Simulation summary

Task: estimate the PBEsol result for CsCl-type RuSc.
Answer: frequency of the highest optical mode at Γ in the computed cell 264.5 cm-1, νH 0.336, polycrystalline P-wave velocity 5.527 km/s, polycrystalline shear wave velocity 2.748 km/s and ΘD (elastic) 365.4 K

Task: estimate the LDA result for elemental silicon.
Answer: frequency of the highest optical mode at Γ in the computed cell 519.6 cm-1

Q: What does PBEsol give for a nanosheet of boron monophosphide?
A: The frequency of the highest optical mode at Γ in the computed cell is 966.8 cm-1.

Task: estimate the PBEsol result for cubic zirconium trialuminide.
Answer: frequency of the highest optical mode at Γ in the computed cell 341.9 cm-1 and mixing energy relative to Zr and Al in the Fm-3m structure -486.2 meV per atom

Q: What does PET-OMAD-S (machine-learned potential) give for KNbO3 (space group Pm-3m) (at 6 GPa)?
A: The frequency of the highest optical mode at Γ in the computed cell is 907.3 cm-1.

Q: What does PBEsol give for Mg3ZnO4 (space group Pm-3m)?
A: The frequency of the highest optical mode at Γ in the computed cell is 513.2 cm-1 and the ΔH_mix relative to MgO (Fm-3m) and ZnO (Fm-3m) is -5.611 meV per atom.

Task: estimate the PBEsol result for rock-salt SrSe (space group Fm-3m).
Answer: frequency of the highest optical mode at Γ in the computed cell 149.0 cm-1

Task: estimate the PBE result for a nanosheet of platinum disulphide.
Answer: frequency of the highest optical mode at Γ in the computed cell 337.0 cm-1

Q: What does MACE-MPA-0 (machine-learned potential) give for Ag2Cr3SSe5Te (space group P31m)?
A: The frequency of the highest optical mode at Γ in the computed cell is 347.7 cm-1.

Q: What does SevenNet-0 (machine-learned potential) give for MgZn3O4 (space group Pm-3m)?
A: The frequency of the highest optical mode at Γ in the computed cell is 428.8 cm-1 and the ΔH_mix relative to ZnO (Fm-3m) and MgO (Fm-3m) is -10.16 meV per atom.

Q: What does PBE give for MgBe7 (space group P-6m2)?
A: The frequency of the highest optical mode at Γ in the computed cell is 605.2 cm-1.

Q: What does SevenNet-l3i5 (machine-learned potential) give for Fe2NiO12PtSr4 (space group I4/mmm)?
A: The frequency of the highest optical mode at Γ in the computed cell is 631.5 cm-1.

Q: What does PBEsol give for Be2TeS (space group P-4m2)?
A: The frequency of the highest optical mode at Γ in the computed cell is 613.6 cm-1 and the ΔH_mix relative to BeTe (F-43m) and BeS (F-43m) is 99.03 meV per atom.

Task: estimate the PET-MAD-S 1.6 (machine-learned potential) result for Bi3SbV6 (space group R3m).
Answer: frequency of the highest optical mode at Γ in the computed cell 253.3 cm-1 and ΔH_mix relative to V3Sb2 (R-3m) and V3Bi2 (R-3m) 8.475 meV per atom

Q: What does PBEsol give for rock-salt potassium bromide?
A: The frequency of the highest optical mode at Γ in the computed cell is 125.0 cm-1, the νH is 0.279, the polycrystalline P-wave velocity is 3.087 km/s, the polycrystalline shear wave velocity is 1.709 km/s and the ΘD (elastic) is 173.7 K.
In experiments on it, the Poisson's ratio is 0.28 (polycrystal, 298 K), the longitudinal speed of sound is 3.051 km/s (rock salt, single crystal, 300 K, Hill average of single-crystal constants, ultrasonic pulse), the transverse speed of sound is 1.7 km/s (at 298 K) and the Debye temperature is 172 K (NaCl structure, 298 K, from elastic constants).

Task: estimate the PBEsol result for rock-salt titanium(IV) carbide.
Answer: frequency of the highest optical mode at Γ in the computed cell 597.5 cm-1, νH 0.216, polycrystalline P-wave velocity 10.13 km/s, polycrystalline shear wave velocity 6.093 km/s and ΘD (elastic) 934.3 K
Experiment gives TiC (Fm-3m) a Poisson's ratio of 0.19, a longitudinal speed of sound of 10.12 km/s (ceramic, ultrasonic pulse-echo), a transverse speed of sound of 6.1 km/s (ceramic, 96% dense, pulse-echo ultrasonic) and a Debye temperature of 845 K (calorimetric, per gram-atom of alloy, low-temperature heat capacity).

Task: estimate the LDA result for AlBP2 (space group P-4m2).
Answer: frequency of the highest optical mode at Γ in the computed cell 671.5 cm-1

Q: What does PET-OMat-S (machine-learned potential) give for ordered Mo0.5W0.5O3 (space group P4mm)?
A: The frequency of the highest optical mode at Γ in the computed cell is 962.6 cm-1.

Q: What does TPSS give for Ag3Pb (space group Pm-3m)?
A: The frequency of the highest optical mode at Γ in the computed cell is 131.1 cm-1 and the mixing energy relative to Pb and Ag in the Fm-3m structure is 91.13 meV per atom.

Task: estimate the PBEsol result for AlCLi (space group F-43m).
Answer: frequency of the highest optical mode at Γ in the computed cell 686.7 cm-1

Q: What does PBEsol give for Li4Zn4P3N (space group P-43m)?
A: The frequency of the highest optical mode at Γ in the computed cell is 428.1 cm-1.